Calculated properties

VPBr (space group P6_3mc, #186), two-dimensional structure, layer count 4; PBE+D3(BJ); energy of cleavage 0.7 J m⁻²
CsFe4As3P (space group Amm2, #38); r2SCAN meta-GGA; max. atomic moment 2.75 Bohr magnetons; saturation magnetic polarisation J_s 0.00 T; absolute DOS spin polarization at E_F 0.0 %; energy of the lowest non-ferromagnetic order relative to the ferromagnetic state -214 meV per magnetic atom
ordered Sc0.5Al0.5N (space group P3m1, #156), (0001) biaxial strain, ε = -1.5%; PET-OMat-S (machine-learned potential); elastic strain energy 4.085 meV per atom; direction-averaged in-plane stress σ_ip (positive for tension) -3.494 GPa
VZr2N3 (space group I4/mmm, #139); DFT (PBEsol) (remark: not the ground state); crystal density 6.967 g cm⁻³; mean distance to the closest neighbouring atom 2.149 Å; cell length a 3.141 Å; c lattice constant 13.31 Å; mean distance d_avg of the 6 nearest atoms from the V site 2.210 Å
ZrAuGa (space group F-43m, #216); r2SCANh; average volume per atom 20 Å^3/atom
BAlP2 (space group P-4m2, #115); DFT-LDA; electron effective mass 0.43 m_e
calcium silicon nitride (space group I-42d, #122); DFT (PBEsol); average volume per atom 12 Å^3/atom [observed: CaSiN2 (Pbca): volume = 12.11 Å³/atom (150 K, diffraction)]
AlBNP (space group P3m1, #156); DFT (PBEsol); electron effective mass 0.42 m_e
BeZnSeTe (space group R3m, #160), (0001) biaxial strain, ε = -3%; DFT-LDA; elastic strain energy 18.81 meV per atom; direction-averaged in-plane stress σ_ip (positive for tension) -4.871 GPa
γ-titanium monoaluminide (space group P4/mmm, #123), at 8 GPa; PET-OMAD-S (machine-learned potential) (remark: without LO-TO splitting); ω_max(Γ) 348 cm⁻¹
Rb2CaSnPo4 (space group I-42m, #121); r2SCAN+rVV10; shear modulus of elasticity 9 GPa; elastic modulus (E) 22 GPa
550 °C-annealed GaAs with a GaP content of 50% and beryllium doping of 10^19.3 cm⁻³ (growth conditions: 1000 °C, anion share 0.45, 10^−1 bar hydrogen); r2SCAN; log₁₀ of the valence-band hole concentration in cm⁻³ 19.30; log10 concentration at the solubility limit (at./cm³) 20.54; dopant chemical potential relative to saturation -0.673 eV
ordered Cs0.5Rb0.5Te (space group Pmc2_1, #26); r2SCAN+rVV10; total magnetic moment per atom 0.0 μ_B/atom
SrAg2SnSe4 (space group Ama2, #40); HSEsol; average volume per atom 27 Å^3/atom
SnP3 (space group R-3m); isotropic Eliashberg theory in r2SCAN; superconducting transition temperature from isotropic Eliashberg theory 0.1 K
orthorhombic caustic soda; PBE0; theoretical electronic band gap 5.4 eV